Ba2Sr6RhIr (Fm-3m, no. 225); r²SCAN; energy above hull: 75 meV/atom; cohesive energy: 2.86 eV/atom; states at Fermi level: 0.52 per eV per atom; unenhanced Sommerfeld coefficient: 12.2 mJ/(mol K²); density: 4.14 g/cm³; formation energy with spin-orbit coupling: -0.103 eV/atom
ScHfNiCu (F-43m); r²SCAN; energy above hull: 85 meV/atom; cohesive energy: 5.03 eV/atom; states at Fermi level: 0.60 per eV per atom; unenhanced Sommerfeld coefficient: 5.68 mJ/(mol K²); density: 8.85 g/cm³; formation energy with spin-orbit coupling: -0.305 eV/atom
Ca3LaGe2 (Pmc21, no. 26); r²SCAN; energy above hull: 42 meV/atom; cohesive energy: 3.68 eV/atom; states at Fermi level: 0.28 per eV per atom; unenhanced Sommerfeld coefficient: 3.90 mJ/(mol K²); density: 3.91 g/cm³
NiRhGaAl (Pmmm, no. 47); r²SCAN; energy above hull: 100 meV/atom; cohesive energy: 4.82 eV/atom; states at Fermi level: 0.42 per eV per atom; unenhanced Sommerfeld coefficient: 3.92 mJ/(mol K²); density: 8.43 g/cm³
Y6C2ON2 (C2/m, no. 12); r²SCAN; energy above hull: 27 meV/atom; cohesive energy: 6.27 eV/atom; states at Fermi level: 0.28 per eV per atom; unenhanced Sommerfeld coefficient: 7.3 mJ/(mol K²); density: 5.36 g/cm³
TiNi6Al3 (P21/m, no. 11); r²SCAN; energy above hull: 61 meV/atom; cohesive energy: 4.87 eV/atom; states at Fermi level: 0.58 per eV per atom; unenhanced Sommerfeld coefficient: 13.8 mJ/(mol K²); density: 6.83 g/cm³
Ca3Au2 (P4/mbm, no. 127); r²SCAN; energy above hull: 14 meV/atom; cohesive energy: 3.35 eV/atom; states at Fermi level: 0.68 per eV per atom; unenhanced Sommerfeld coefficient: 8.00 mJ/(mol K²); density: 6.33 g/cm³; formation energy with spin-orbit coupling: -0.741 eV/atom
NiSi (C2/m, no. 12); r²SCAN; energy above hull: 80 meV/atom; cohesive energy: 5.06 eV/atom; states at Fermi level: 0.29 per eV per atom; unenhanced Sommerfeld coefficient: 1.36 mJ/(mol K²); density: 6.02 g/cm³; vs experiment: NiSi (Pnma): Sommerfeld coefficient 1.73 mJ/(mol K²); NiSi (orthorhombic, Pnma): density 5.92 g/cm³ (theoretical density)
ZrTi5C3 (C2/m, no. 12); r²SCAN; energy above hull: 71 meV/atom; cohesive energy: 6.45 eV/atom; states at Fermi level: 0.60 per eV per atom; unenhanced Sommerfeld coefficient: 12.78 mJ/(mol K²); density: 4.88 g/cm³
SrZnGa2Ge (Imm2); r²SCAN; energy above hull: 22 meV/atom; cohesive energy: 2.99 eV/atom; states at Fermi level: 0.20 per eV per atom; unenhanced Sommerfeld coefficient: 2.30 mJ/(mol K²); density: 5.87 g/cm³
LaHfPt2Al (I-4m2, no. 119); r²SCAN; energy above hull: 59 meV/atom; cohesive energy: 6.17 eV/atom; states at Fermi level: 0.74 per eV per atom; unenhanced Sommerfeld coefficient: 8.65 mJ/(mol K²); density: 11.45 g/cm³; formation energy with spin-orbit coupling: -1.119 eV/atom
LuTl3 (Pm-3m, no. 221); r²SCAN; energy above hull: 11 meV/atom; cohesive energy: 2.81 eV/atom; states at Fermi level: 0.48 per eV per atom; unenhanced Sommerfeld coefficient: 4.56 mJ/(mol K²); density: 12.67 g/cm³; formation energy with spin-orbit coupling: -0.204 eV/atom
ZrTi2Fe (P4/mmm, no. 123); r²SCAN; energy above hull: 75 meV/atom; cohesive energy: 4.97 eV/atom; states at Fermi level: 1.14 per eV per atom; unenhanced Sommerfeld coefficient: 10.72 mJ/(mol K²); density: 6.01 g/cm³
Y2Fe5C4 (Fmmm, no. 69); r²SCAN; energy above hull: 200 meV/atom; cohesive energy: 5.66 eV/atom; states at Fermi level: 0.49 per eV per atom; unenhanced Sommerfeld coefficient: 12.6 mJ/(mol K²); density: 6.93 g/cm³
Y10RuCd3 (P63/mmc, no. 194); r²SCAN; energy above hull: 0.0 meV/atom; cohesive energy: 3.91 eV/atom; states at Fermi level: 0.70 per eV per atom; unenhanced Sommerfeld coefficient: 23.2 mJ/(mol K²); density: 5.55 g/cm³
Y2HfP3 (P-3m1, no. 164); r²SCAN; energy above hull: 10 meV/atom; cohesive energy: 5.84 eV/atom; states at Fermi level: 0.23 per eV per atom; unenhanced Sommerfeld coefficient: 3.24 mJ/(mol K²); density: 5.94 g/cm³; formation energy with spin-orbit coupling: -1.715 eV/atom
Ba2RhPd3Sn4 (P-4m2); r²SCAN; energy above hull: 13 meV/atom; cohesive energy: 4.20 eV/atom; states at Fermi level: 0.57 per eV per atom; unenhanced Sommerfeld coefficient: 13.5 mJ/(mol K²); density: 8.02 g/cm³; formation energy with spin-orbit coupling: -0.714 eV/atom
Sc6P2S3 (C2/m, no. 12); r²SCAN; energy above hull: 13 meV/atom; cohesive energy: 5.42 eV/atom; states at Fermi level: 0.46 per eV per atom; unenhanced Sommerfeld coefficient: 11.9 mJ/(mol K²); density: 3.36 g/cm³
LaZrAl4 (F-43m, no. 216); r²SCAN; energy above hull: 119 meV/atom; cohesive energy: 4.45 eV/atom; states at Fermi level: 0.32 per eV per atom; unenhanced Sommerfeld coefficient: 4.50 mJ/(mol K²); density: 4.66 g/cm³
Ta4WRh (P4/mmm, no. 123); r²SCAN; energy above hull: 39 meV/atom; cohesive energy: 7.78 eV/atom; states at Fermi level: 0.60 per eV per atom; unenhanced Sommerfeld coefficient: 8.52 mJ/(mol K²); density: 16.57 g/cm³; formation energy with spin-orbit coupling: -0.243 eV/atom
TiCu4In (F-43m, no. 216); r²SCAN; energy above hull: 20 meV/atom; cohesive energy: 3.86 eV/atom; states at Fermi level: 0.54 per eV per atom; unenhanced Sommerfeld coefficient: 7.68 mJ/(mol K²); density: 8.34 g/cm³
Pd3Pt (P-6m2, no. 187); r²SCAN; energy above hull: 24 meV/atom; cohesive energy: 4.50 eV/atom; states at Fermi level: 1.39 per eV per atom; unenhanced Sommerfeld coefficient: 13.08 mJ/(mol K²); density: 14.17 g/cm³; formation energy with spin-orbit coupling: -0.005 eV/atom
Ca2Zn3Al6 (P-62m, no. 189); r²SCAN; energy above hull: 25 meV/atom; cohesive energy: 3.01 eV/atom; states at Fermi level: 0.31 per eV per atom; unenhanced Sommerfeld coefficient: 7.9 mJ/(mol K²); density: 3.37 g/cm³
Hf3VP4 (P3m1); r²SCAN; energy above hull: 35 meV/atom; cohesive energy: 5.93 eV/atom; states at Fermi level: 0.26 per eV per atom; unenhanced Sommerfeld coefficient: 4.96 mJ/(mol K²); density: 8.56 g/cm³; formation energy with spin-orbit coupling: -1.270 eV/atom
CaScAu4Al2 (R-3m); r²SCAN; energy above hull: 84 meV/atom; cohesive energy: 4.05 eV/atom; states at Fermi level: 0.38 per eV per atom; unenhanced Sommerfeld coefficient: 7.12 mJ/(mol K²); density: 10 g/cm³; formation energy with spin-orbit coupling: -0.696 eV/atom
Ca2Cu5Au12 (R-3m, no. 166); r²SCAN; energy above hull: 44 meV/atom; cohesive energy: 3.67 eV/atom; states at Fermi level: 0.30 per eV per atom; unenhanced Sommerfeld coefficient: 13.3 mJ/(mol K²); density: 13.55 g/cm³; formation energy with spin-orbit coupling: -0.274 eV/atom
NiRhAs (P4/nmm, no. 129); r²SCAN; energy above hull: 0.0 meV/atom; cohesive energy: 4.75 eV/atom; states at Fermi level: 0.14 per eV per atom; unenhanced Sommerfeld coefficient: 0.99 mJ/(mol K²); density: 10.01 g/cm³; vs experiment: density 10.09 g/cm³ (zaccariniite)
Co7Se8 (P3121); r²SCAN; energy above hull: 74 meV/atom; cohesive energy: 3.80 eV/atom; states at Fermi level: 0.43 per eV per atom; unenhanced Sommerfeld coefficient: 15.2 mJ/(mol K²); density: 7.23 g/cm³
Ba4AuSb2 (R-3m); r2SCAN+rVV10; energy above hull: 50 meV/atom; cohesive energy: 3.72 eV/atom; states at Fermi level: 0.57 per eV per atom; unenhanced Sommerfeld coefficient: 9.38 mJ/(mol K²); density: 5.93 g/cm³; formation energy with spin-orbit coupling: -1.097 eV/atom
Ag6SnTe4 (Fmm2, no. 42); r2SCAN+rVV10; energy above hull: 75 meV/atom; cohesive energy: 3.00 eV/atom; states at Fermi level: 0.007 per eV per atom; unenhanced Sommerfeld coefficient: 0.18 mJ/(mol K²); density: 7.69 g/cm³; formation energy with spin-orbit coupling: -0.038 eV/atom
ordered CaMg0.5Zn1.5Ga2 (P-4m2, no. 115); r²SCAN; energy above hull: 49 meV/atom; cohesive energy: 2.54 eV/atom; states at Fermi level: 0.40 per eV per atom; unenhanced Sommerfeld coefficient: 4.70 mJ/(mol K²); density: 4.91 g/cm³
LaRuAl4Si2 (P4/mmm, no. 123); r²SCAN; energy above hull: 5 meV/atom; cohesive energy: 4.82 eV/atom; states at Fermi level: 0.35 per eV per atom; unenhanced Sommerfeld coefficient: 6.64 mJ/(mol K²); density: 4.60 g/cm³